Sm2MgSe4 in Fd-3m by HSE (remark: 4f levels left out) => calculated energy band gap 1.9 eV
monoclinic Ba2RbP5O15 in Pc, at the r2SCAN geometry by G0W0@PBE => calculated energy band gap 8.5 eV
In3Zr3Sc, film, in (0001) orientation,, approximately 12 Å thick, indexed in the unit cell of the ordered structure by GGA-PBEsol => calculated energy band gap 0.0 eV
orthorhombic Tl2S5 in P212121 by HSE => calculated energy band gap 2.4 eV [observed: Tl2S5 (phase not stated): band gap = 1.5 eV]
Td-WTe2 by optB88-vdW => calculated energy band gap 0.0 eV [observed: WTe2 (1T' monolayer, Pmn21): band gap = 0.06 eV (monolayer, film, doped, ARPES)]
monoclinic WMnSiS6 in Pm by r²SCAN+rVV10 => calculated energy band gap 0.1 eV
rhombohedral Li2RbSbI6 in R-3 by HSE => calculated energy band gap 3.3 eV
beta-cristobalite-type GeO2 in I-42d by HSE => calculated energy band gap 5.8 eV [observed: GeO2 (rutile, P42/mnm): band gap = 4.6 eV (single crystal, spectroscopic ellipsometry)]